| compound | space group | case | method | remark | magnetic moment per atom [μB per atom] | measured |
|---|---|---|---|---|---|---|
| Mn4C | Pm-3m | - | r²SCAN | - | 1.10 | - |
| HfTa3C4 | Cmmm | - | r²SCAN | - | 0.00 | - |
| Mn2RhS4 | C2/m | - | r²SCAN | - | 0.00 | - |
| NaTiPdAgBi2 | I212121 | - | r²SCAN | - | 0.00 | - |
| monoclinic potassium hexabromotellurate(IV) | - | - | r2SCAN+rVV10 | - | 0.00 | - |
| ZnBe4Se5 | P21 | - | r2SCAN+rVV10 | - | 0.00 | - |
| PbNi(SeO4)2 | R-3 | - | r2SCAN+U | - | 0.17 | - |
| Mn2FePd6 | Fmmm | - | GGA-PBEsol | not the ground state | 1.39 | - |
| Sc4AgP | F-43m | - | r²SCAN | - | 0.19 | - |
| KSnP | P63mc | - | r²SCAN | - | 0.00 | - |
| La2MgAg4Al3 | P-4m2 | - | r²SCAN | - | 0.03 | - |
| NiPd6B | R-3 | - | r²SCAN | the magnetic order is undecided | 0.15 | - |
| Tb2PdO4 | P21/c | - | r²SCAN | 4f moments left out | 0.00 | - |
| TbAl2Ge2 | P-3m1 | - | r2SCAN+rVV10 | 4f moments left out | 0.00 | - |
| In3Ga3TeSe5Cl6 | P-1 | - | HSE | - | 0.00 | - |
| MnGe2F6 | P21/c | - | r2SCAN+U | - | 0.00 | - |
| EuRu2As2 | I4/mmm | - | r²SCAN | - | 1.38 | saturation moment per atom 1.352 μB (polycrystal, 2 K, SQUID magnetometry in 10 kOe) |
| HfVSe4 | P21/m | sheet, 2 layers | HSE06+D3(BJ) | doubtful: the cells may be in different spin or electronic states, so their differences needn't come from the stated change | 0.21 | - |
| VRu3Si2 | P-3m1 | - | r²SCAN | the magnetic order is undecided | 0.17 | - |
| Ti2TeSe | P21/c | - | r²SCAN | - | 0.00 | - |
| Ti2CoNiRh2Al2 | P-4m2 | - | r²SCAN | - | 0.00 | - |
| Sr2AlRuO6 | Fm-3m | - | r²SCAN | - | 0.00 | - |
| CrMnPt6 | P4/mmm | - | r²SCAN | - | 0.00 | - |
| TlMnCrS3 | P21/m | - | r²SCAN | - | 0.00 | - |